Computed values

When SnS:Na (N_Na = 10^16 cm⁻³, T_growth = 500 °C, anion share = 0) is calculated with VASP (PBEsol), the log10 of the holes per cm³ is 16.79, the log10 of the solubility per cm³ is 20.13 and the supersaturation is -0.783 eV.

We ran r2SCAN meta-GGA on URhIn4Ga [P4/mmm] and found that its volume is 22.2 Å³ per atom.

When SrPbW2O8 [I-4] is calculated with GGA-PBEsol, the formation energy is -2.33 eV per atom.

Experiment gives MgSiN2 (Pna21) a smallest direct gap of 6.35 eV (film, optical transmittance). We ran HSE06 hybrid DFT on chalcopyrite MgSiN2 [I-42d] and found that its calculated least direct gap is 4.96 eV.

We ran r2SCAN meta-GGA on Ta2O3Cl3 [P4/mmm] and found that its formation energy is -2.37 eV per atom.

When CdPdF6 [R-3] is calculated with GLLB-SC, the calculated smallest direct gap is 3.371 eV.

We ran PBEsol+DMFT at 600 K, paramagnetic on Ba2La2Mn4O11 [I4/mmm] (double counting: following, kelvin: 600) and found that its gap of the paramagnet by DMFT is 0.8 eV, its paramagnet's largest lasting local moment along one axis by DMFT is 3.9 μB and its largest instantaneous local moment along one axis by DMFT is 3.96 μB.

We ran GGA-PBEsol on fluorite-type SrCl2 (external pressure of 1 GPa) (remark: without LO-TO splitting) and found that its highest zone-center phonon frequency is 188 cm⁻¹.

We ran r2SCAN meta-GGA on Sr3RhO6 [R-3c] and found that its density is 5.05 g/cm³, its energy above competing phases is 7 meV/atom and its cohesive energy is 4.96 eV/atom.

When SnPbO3 [Amm2] ((001) biaxial strain, ε = -1.2%) is calculated with DFT-LDA (remark: doubtful), the energy relative to the unstrained cell is 3.826 meV/atom.

We ran r2SCAN meta-GGA on Pr2O2Se [Amm2] and found that its electronic permittivity is 5.10, its lowest optical vibration at Γ is 64 cm⁻¹, its highest vibration at Γ, with the longitudinal shift is 533 cm⁻¹ and its mean frequency of the polar vibrations is 101 cm⁻¹.

When ZrP2S6 [Fdd2] is calculated with GGA-PBEsol, the calculated smallest direct gap is 2.061 eV.